DFT results

According to r²SCAN, orthorhombic W₁₃Ta₃ (space group Amm2, orthorhombic) has a modulus of elasticity in shear of 141 GPa and a modulus of elasticity of 365 GPa.
At the r²SCAN level, trigonal CoFe₂ (space group P-3m1, trigonal) shows a modulus of elasticity in shear of 114 GPa, a modulus of elasticity of 287 GPa, a Poisson's ratio σ of 0.26, a theoretical density of 8.27 g cm⁻³, a K of 198 GPa and an elastic anisotropy (universal index) of 0.39.
According to r2SCAN+rVV10, Mg2Al2SiO5(OH)4 (space group P21) has a modulus of elasticity in shear of 42 GPa and a modulus of elasticity of 107 GPa.
At the r²SCAN level, trigonal Mn₂CaN₂ (space group P-3m1, trigonal) shows a modulus of elasticity in shear of 73 GPa and a modulus of elasticity of 181 GPa.
At the r²SCAN level, orthorhombic Au₂Ag (space group Cmcm, orthorhombic) shows a modulus of elasticity in shear of 25.7 GPa, a modulus of elasticity of 72.6 GPa, a Poisson's ratio σ of 0.41, a theoretical density of 15.9 g cm⁻³, a K of 136 GPa and an elastic anisotropy (universal index) of 1.0.
At the r²SCAN level, monoclinic MnSr₅N₅ (space group C2/m, monoclinic) shows a modulus of elasticity in shear of 25.8 GPa, a modulus of elasticity of 65.7 GPa, a Poisson's ratio σ of 0.27, a theoretical density of 4.02 g cm⁻³, a K of 46.9 GPa and an elastic anisotropy (universal index) of 0.97.
According to r²SCAN, orthorhombic CdSr₂As₂ (space group Cmc2₁, orthorhombic) has a modulus of elasticity in shear of 27 GPa and a modulus of elasticity of 67 GPa.
According to r²SCAN, V5W4Zn (space group P4/mmm) has a modulus of elasticity in shear of 66.1 GPa, a modulus of elasticity of 180 GPa, a Poisson's ratio σ of 0.36, a theoretical density of 12.2 g cm⁻³ and a K of 208 GPa.
At the r²SCAN level, triclinic Ca₂Mg(PO₄)₂·2H₂O (space group P-1, triclinic) shows a modulus of elasticity in shear of 52.2 GPa, a modulus of elasticity of 131 GPa, a Poisson's ratio σ of 0.25, a theoretical density of 2.97 g cm⁻³, a K of 87.5 GPa and an elastic anisotropy (universal index) of 0.27. As measured, it has a density of 2.955 g/cm³ (collinsite, single crystal, calculated from X-ray cell).
According to r2SCAN+rVV10, zinc-blende GaBi (space group F-43m) has a modulus of elasticity in shear of 24.5 GPa, a modulus of elasticity of 62.2 GPa, a Poisson's ratio σ of 0.27, a theoretical density of 7.34 g cm⁻³, a K of 45.0 GPa and an elastic anisotropy (universal index) of 0.53.
According to r2SCAN+rVV10, monoclinic rubidium tetrabromozincate (space group P2₁/c, monoclinic) has a modulus of elasticity in shear of 6.0 GPa, a modulus of elasticity of 16.0 GPa, a Poisson's ratio σ of 0.33, a theoretical density of 3.89 g cm⁻³, a K of 15.3 GPa and an elastic anisotropy (universal index) of 0.48.
According to r²SCAN, orthorhombic SnMn₇ (space group Amm2, orthorhombic) has a modulus of elasticity in shear of 51 GPa and a modulus of elasticity of 124 GPa.
According to r²SCAN, trigonal V₅S₆ (space group P-31c, trigonal) has a modulus of elasticity in shear of 67.5 GPa, a modulus of elasticity of 162 GPa, a Poisson's ratio σ of 0.20, a theoretical density of 4.13 g cm⁻³, a K of 89.3 GPa and an elastic anisotropy (universal index) of 0.44.
At the r²SCAN level, rhombohedral calcium iridate (space group R-3, rhombohedral) shows a modulus of elasticity in shear of 45.5 GPa, a modulus of elasticity of 124 GPa, a Poisson's ratio σ of 0.36, a theoretical density of 7.37 g cm⁻³, a K of 147 GPa and an elastic anisotropy (universal index) of 0.74. In experiments on CaIrO3 (Cmcm), the bulk modulus is 181 GPa (single crystal, single-crystal compression to 8 GPa).
At the r²SCAN level, monoclinic GaIn₂Mg₈ (space group C2/m, monoclinic) shows a modulus of elasticity in shear of 20.4 GPa, a modulus of elasticity of 53.1 GPa, a Poisson's ratio σ of 0.30, a theoretical density of 3.43 g cm⁻³, a K of 44.7 GPa and an elastic anisotropy (universal index) of 0.12.
At the r2SCAN+rVV10 level, C3H10CuO8 (space group P-1) shows a modulus of elasticity in shear of 12.4 GPa, a modulus of elasticity of 32.6 GPa, a Poisson's ratio σ of 0.31, a theoretical density of 2.18 g cm⁻³, a K of 26.0 GPa and an elastic anisotropy (universal index) of 2.0.
At the r²SCAN level, monoclinic Al₂Pd₄Ba₃ (space group C2/m, monoclinic) shows a modulus of elasticity in shear of 16.0 GPa, a modulus of elasticity of 42.8 GPa, a Poisson's ratio σ of 0.34, a theoretical density of 6.36 g cm⁻³, a K of 42.6 GPa and an elastic anisotropy (universal index) of 0.55.
According to r²SCAN, Ca2Ir2O7 (space group Fd-3m) has a modulus of elasticity in shear of 89 GPa.
According to r²SCAN, LaCoN (space group P42/mmc) has a modulus of elasticity in shear of 55.9 GPa, a modulus of elasticity of 147 GPa, a Poisson's ratio σ of 0.31, a theoretical density of 7.05 g cm⁻³, a K of 129 GPa and an elastic anisotropy (universal index) of 1.3.
At the r²SCAN level, tetragonal In₂Pd₈S (space group P4/mmm, tetragonal) shows a modulus of elasticity in shear of 49.3 GPa, a modulus of elasticity of 134 GPa, a Poisson's ratio σ of 0.36, a theoretical density of 10.6 g cm⁻³, a K of 158 GPa and an elastic anisotropy (universal index) of 0.33.
According to r²SCAN, tetragonal PdRuZr₄ (space group P4/mmm, tetragonal) has a modulus of elasticity in shear of 57 GPa and a modulus of elasticity of 150 GPa.
At the r2SCAN+rVV10 level, C5H8O5Zn (space group P21/c) shows a modulus of elasticity in shear of 12.6 GPa, a modulus of elasticity of 32.6 GPa, a Poisson's ratio σ of 0.29, a theoretical density of 2.14 g cm⁻³, a K of 23.0 GPa and an elastic anisotropy (universal index) of 3.0.
According to r²SCAN, Zr9Mo4Ni (space group P63/mmc) has a modulus of elasticity in shear of 39 GPa and a modulus of elasticity of 106 GPa.
At the r²SCAN level, trigonal Zr₇NiTe₁₄ (space group P-3, trigonal) shows a modulus of elasticity in shear of 23 GPa and a modulus of elasticity of 55 GPa.